triclinic C14H10ClN3S in P-1 was studied in HSE06, where its calculated Eg equals 4.05 eV.
orthorhombic cesium nitrite in Imm2 was studied in PBEsol, where its calculated Eg equals 2.44 eV.
monoclinic SrPb(OH)2Br2 in Cm was studied in HSE06, where its calculated Eg equals 4.19 eV.
Within DD-RSH-CAM, monoclinic Ga2Al3P5 in C2 is found to have a calculated Eg of 2.31 eV.
Within r²SCAN+rVV10, orthorhombic antimony trifluoride in Pnma is found to have a calculated Eg of 5.44 eV. In experiments on SbF3 (Ama2), the optical gap is 4.3 eV (UV-vis-NIR absorption edge).
Within GW (G₀W₀@r²SCAN), rhombohedral Ba4ZrTi3O12 in R-3m is found to have a calculated Eg of 4.03 eV.
Within HSE06, monoclinic GdSbO4 in P21/c is found to have a calculated Eg of 4.26 eV.
Within HSE06, tetragonal Pt2RhSb in P4/mmm is found to have a calculated Eg of 0.00 eV.
tetragonal InAl4PSb4 in I-4 (P = 1.5 GPa) was studied in WC, where its calculated Eg equals 1.13 eV.
6H-BaCrO3 in P63/mmc was studied in HSE06, where its calculated Eg equals 0.00 eV.
Within HSE06, cubic CrAsTe in P213 is found to have a calculated Eg of 1.04 eV.
monoclinic Cs2HfF4Cl2 in C2/m was studied in HSE06, where its calculated Eg equals 6.94 eV.
Within HSE06+D3(BJ), rhombohedral LuHBr in R-3m (in the unit cell of LuHCl) is found to have a calculated Eg of 0.00 eV.
TiTaNbC3 in P4mm was studied in HSE06, where its calculated Eg equals 0.00 eV.
rhombohedral Sc4PtAg2Ga in R-3m was studied in HSE06, where its calculated Eg equals 0.00 eV.
triclinic Ge3(PO4)F3 in P1 was studied in HSE06, where its calculated Eg equals 5.32 eV.
Within r2SCAN, orthorhombic Cs3AuGe4 in Pmmn (uniaxial [010] strain of -1%) is found to have a calculated Eg of 1.10 eV.
K3Zn2F7 in I4/mmm (+0.8% biaxial strain in the (100) plane) was studied in PBEsol, where its calculated Eg equals 4.02 eV.
Li3AsO4 in P-43n (-3% biaxial strain in the (001) plane) was studied in PBE0-1/3, where its calculated Eg equals 7.73 eV.
Within HSE06, monoclinic Tl2Ba2S3 in C2/m is found to have a calculated Eg of 1.90 eV.
Within HSE06, monoclinic Li3PmTm2Te6 in C2/m (remark: 4f levels left out) is found to have a calculated Eg of 1.54 eV.
Within PBEsol, monoclinic SrTa2S4O2 in C2 is found to have a calculated Eg of 1.63 eV.
trigonal Pt2Ni3Pb4 in P3m1 ((0001) in-plane biaxial strain of -2.25%, no out-of-plane cell relaxation) was studied in HSE06, where its calculated Eg equals 0.00 eV.
Au2SnBi in P-3m1 was studied in r²SCAN+D3(BJ), where its calculated Eg equals 0.00 eV.